Within r2SCAN+rVV10 with HSE06 band edges, cubic rubidium auride oxide (110) contacted by cubic lanthanum monotelluride (100) (remark: this method failed a lab check: a barrier's change between two metals on one substrate) is found to have a barrier height ΦBn of -0.11 eV and a barrier height ΦBp of 1.08 eV.

Within r2SCAN, tetragonal Sr3Sn2O7 (I4/mmm) is found to have a highest polar longitudinal optical phonon frequency of 778 cm-1.

Within r2SCAN, trigonal Ta4GeSi7 (P3212) is found to have a G of 154 GPa and an E-modulus of 364 GPa.

jeppeite (K2Ti6O13) was studied in r2SCAN0, where its calculated energy gap equals 5.65 eV. Measurements on it find a band gap of 3.5 eV (powder).

Within PBEsol, Fe4CoPdNi2 (I4/mmm) is found to have a density of electronic states g(E) within roughly 0.2 eV on either side of the Fermi level of 0.845 states/eV per atom, a spin polarization near the Fermi level of -57.17 % and a max. atomic spin moment ms of 2.619 Bohr magnetons.

The (0 0 1) surface plane of triclinic CaBi2F12 (P-1) (terminated by F over F and BiF, from the bulk band edges) was studied in HSE06, where its E_vac − E_VBM equals 12.28 eV.

cubic Fr2NaYF6 (Fm-3m) was studied in r2SCAN, where its ΔE(VB1–VB2) equals 0.00 eV.

P-type carriers in trigonal MgTa2O6 (P321) was studied in HSE06+SOC, where its S (900 K, doping 1e+18 cm⁻³) equals 859 μV K⁻¹, its S (900 K, doping 1e+19 cm⁻³) equals 661 μV K⁻¹, its S (900 K, doping 1e+20 cm⁻³) equals 462 μV K⁻¹ and its S (900 K, doping 1e+21 cm⁻³) equals 263 μV K⁻¹.

Within PBEsol, tetragonal PdNi4AlP (P4/mmm) is found to have a bulk modulus B of 206 GPa.

monoclinic Pd2PtAg2Au2 (C2/m) was studied in r2SCAN, where its reflectance (λ = 450 nm) equals 56 %, its reflectance (λ = 550 nm) equals 61 %, its reflectance (λ = 633 nm) equals 65 % and its reflectance (λ = 650 nm) equals 66 %.

Within r2SCAN, cubic Sc12Fe6Ga (Im-3) is found to have a net spin moment of 0.44 μB per atom.

rhombohedral InGa4As2P3 (R3m) (on the lattice of InAl4As2P3) was studied in PBEsol, where its lowest ω_opt(Γ) (< 0 if imaginary) equals 43.37 cm-1.

tetragonal LiYF4 was studied in r2SCAN, where its G equals 34 GPa and its E-modulus equals 90 GPa. As measured, it has a shear modulus of 35 GPa (Voigt average of ultrasonic elastic constants) and a Young's modulus of 75 GPa (tetragonal, single crystal, 300 K).

Within r2SCAN+SOC, electrons in Zr2N2S (P-3m1) (remark: The undoped crystal's own electrons and holes change the coefficient by 10 μV/K or more up to 10¹⁸ per cm³ at 900 K, and the second set's often at heavier doping and lower temperature too. Those values hang on the gap, and on giving electrons and holes the same relaxation time. r2SCAN usually makes a gap too narrow. HSE06 gives these bands a gap of 1.42 eV) is found to have a S (300 K, doping 1e+18 cm⁻³) of -455 μV K⁻¹, a S (300 K, doping 1e+19 cm⁻³) of -261 μV K⁻¹, a S (300 K, doping 1e+20 cm⁻³) of -97 μV K⁻¹ and a S (300 K, doping 1e+21 cm⁻³) of -24 μV K⁻¹.

Within r2SCAN+rVV10, a film of cubic barium magnesium tungstate (100) on orthorhombic strontium bismuth tantalate (100) is found to have a closest atomic contact across the interface of 2.13 angstrom and an interfacial dipole of -3.80 eV.

The (10-11) surface of Fe3SnGe (R-3m) (ending in FeGe over Sn) was studied in r2SCAN, where its m_loc of the uppermost Fe sites equals 2.90 Bohr magnetons.

Within r2SCAN, triclinic Y4Zr3O12 (P1) is found to have a powder d_eff of 0.68 pm/V, a max. d_SHG (all polarizations parallel) of 1.15 pm/V and a nonlinear optical Miller delta δM of 0.020 pm/V.

Within r2SCAN, the (11-20) surface plane of rhombohedral HgCd4S5 (R3m) is found to have a specific surface energy of 0.42 J/m2.

tetragonal Ag2InGaTe4 (I-4) was studied in HSE06+D3, where its net spin moment equals 0.00 μB per atom.

Within r2SCAN+rVV10 with HSE06 band edges, fluorite calcium fluoride (111) contacted by trigonal discandium carbide (0001) (remark: this method failed a lab check: a barrier's change between two metals on one substrate) is found to have a barrier height ΦBn of 1.53 eV and a barrier height ΦBp of 7.97 eV.

tetragonal BaCa2Ti2H14 (I4/mmm) was studied in r2SCAN, where its energy above the hull (EAH) equals 0.0 meV/atom, its crystal binding energy relative to isolated atoms equals 3.12 eV atom⁻¹ and its density equals 2.96 g/cc.

Within r2SCAN, an O vacancy in amorphous TeO2 (mean over sites, Fermi level at the valence band's top, against O2 molecules) (remark: the same calculation in HSE06 failed its lab check; a learned potential made the glass) is found to have a defect formation enthalpy in charge state +2 of -1.06 eV, a defect formation enthalpy in charge state +1 of 0.90 eV, a defect formation enthalpy in charge state 0 of 2.03 eV, a defect formation enthalpy in charge state -1 of 4.44 eV and a defect formation enthalpy in charge state -2 of 6.09 eV.

Within r2SCAN with HSE06 band edges, substitutional O on the P site in chalcopyrite Ga2AsP is found to have an unpaired-spin count for q = +1 of 0.00, an unpaired-spin count for q = 0 of 1 and an unpaired-spin count for q = -1 of 0.00.

monoclinic Ag5AsS5 (C2/m) was studied in r2SCAN, where its density of electronic states at εF equals 0.38 per eV per atom.